Compound & Space group & Case & Functional & Result & observed \\
\hline
orthorhombic BaCuLaSe$_3$ & Cmcm & - & HSE06 & formation enthalpy -1.86 eV per atom & - \\
Am2Hf2O7 & Fd-3m & - & r2SCAN & N$_v$ at room temperature 5.9e+20 cm^-3; VB1–VB2 splitting in the spin channel of the VBM 0.00 eV; E$_{VBM}$ − E$_{VBM}$(opposite spin) 2.18 eV & - \\
SmRh2 & Fd-3m & - & vdW-DF-cx & formation enthalpy -0.70 eV per atom & formation enthalpy -197 kJ/mol (by direct synthesis calorimetry) \\
rhombohedral Br$_2$Pb$_2$Te & R$\bar{3}$m & in the unit cell of Pb$_2$SeBr$_2$ & GLLB-SC & computed lowest direct bandgap 2.806 eV & - \\
TiV3 & Fm-3m & - & PBEsol & lowest ω$_{opt}$(Γ) (< 0 if imaginary) 99.42 cm-1 & - \\
rhombohedral BrCuLaP & R$\bar{3}$m & - & r²SCAN+rVV10 & E_above_hull 38 meV per atom; E$_{coh}$ 4.73 eV per atom; theoretical density 5.38 g/cm^3 & - \\
rhombohedral Mn$_3$O$_6$W & R$\bar{3}$ & - & PBEsol+DMFT at 600 K & magnetic-ion contribution to the states at the poorer edge of the DMFT gap (0 if there is no gap or a wide band sets it) 1 % & - \\
hexagonal BiGeNa & P6$_3$mc & - & PET-OMat-S (machine-learned potential) & formation enthalpy -0.08 eV per atom & - \\
tetragonal Ge$_3$PPt$_4$Sr$_2$ & P$\bar{4}$m2 & - & r2SCAN & L* 79; CIELAB red-green coordinate a* 1; CIE b* 12; C*$_{ab}$ 12 & - \\
tetragonal Al$_2$IrPtSr & P4/nmm & - & r2SCAN & shear modulus G 44.1 GPa; modulus of elasticity in tension 117 GPa; ν 0.32; theoretical density 9.08 g/cm^3; bulk modulus B 110 GPa; universal anisotropy index A^U 0.08 & - \\
Th3P4-type Sb$_4$Th$_3$ & - & - & r²SCAN+rVV10 & one-dimensional rms displacement of Th atoms at 0 K 0.031 Å; one-dimensional rms displacement of Sb atoms at 0 K 0.036 Å & - \\
trigonal Cl$_3$V & P$\bar{3}$1m & - & r²SCAN+D3(BJ) & maximum local spin moment 1.815 μ_B & - \\
rhombohedral CuLiMg$_3$Ni$_3$O$_8$ & R$\bar{3}$m & start: HSE06 & spin-polarised G0W0@HSE06 (with r²SCAN+U's spin-orbit coupling added) & SOC-corrected G₀W₀ bandgap (HSE06 starting point) 2.42 eV; CBM spin splitting (G0W0+SOC, HSE06 starting point) 3.12 eV; energy of the lowest unoccupied d state above the CBM (G0W0 on HSE06, with SOC) 0.00 eV & - \\
Sc4Ru2ZnGa & R-3m & - & r2SCAN & nearest-neighbour bond length d(Sc–Zn) 2.80 Å; nearest-neighbour bond length d(Sc–Ru) 2.81 Å; nearest-neighbour bond length d(Sc–Ga) 2.83 Å & - \\
K2O2 & Cmce & - & r2SCAN & elastic stiffness C44 18.6 GPa; elastic stiffness C55 19.2 GPa; elastic stiffness C66 14.8 GPa & - \\
orthorhombic Au$_2$BaSi & Pmmn & - & PBEsol & lowest ω$_{opt}$(Γ) (< 0 if imaginary) 34.31 cm-1 & - \\